Simulation summary

- KTlBa2Br6 (R3): WC theoretical band gap 4.40 eV
- Mg5S4Te2Zn (P3m1): DFT-PBEsol theoretical band gap 0.69 eV
- chalcopyrite magnesium silicon arsenide: DFT (LDA) theoretical band gap 1.24 eV [expt.: band gap 1.83 eV]
- Al2BGaN4 (P3m1): r2SCAN-L theoretical band gap 3.64 eV
- BaPtAs (P213): r2SCAN+rVV10 theoretical band gap 0.00 eV
- (001) wolframite-type magnesium tungstate surface, 9.9 Å thick layer: DFT-PBEsol theoretical band gap 3.17 eV [expt.: bulk MgWO4 (wolframite, P2/c): band gap 4.06 eV (direct, optical absorption)]
- SrCa5Po6 (C2/m): r2SCAN+rVV10 theoretical band gap 1.75 eV
- Cs2ZnP2Se6 (P-1): DFT-HSE06 theoretical band gap 2.88 eV